{"compound": "rhombohedral SrMn(CO3)2", "space_group": "R32, No. 155", "method": "r²SCAN+U", "magnetic moment [μB/atom]": 0.00}
{"compound": "orthorhombic Y3Ag2", "space_group": "Pbam, No. 55", "method": "r²SCAN", "magnetic moment [μB/atom]": 0.00}
{"compound": "EuOs4Sb12", "space_group": "Im-3", "experiment": "saturation moment per atom 0.3529 μB (1.8 K, magnetisation)", "method": "PBE+D3", "magnetic moment [μB/atom]": 0.36}
{"compound": "α-NaVO3", "method": "r²SCAN+rVV10", "magnetic moment [μB/atom]": 0.00}
{"compound": "tetragonal ZnInTe", "space_group": "P-4m2, No. 115", "method": "r²SCAN+rVV10", "magnetic moment [μB/atom]": 0.00}
{"compound": "orthorhombic Ba4Fe2PtO10", "space_group": "Cmce, No. 64", "method": "r²SCAN+U", "magnetic moment [μB/atom]": 0.47}
{"compound": "orthorhombic Na2FeO4", "space_group": "Cmcm, No. 63", "method": "r²SCAN+U", "magnetic moment [μB/atom]": 0.00}
{"compound": "tetragonal Hf5Mn4Pt", "space_group": "P4/mmm, No. 123", "method": "r²SCAN", "magnetic moment [μB/atom]": 0.00}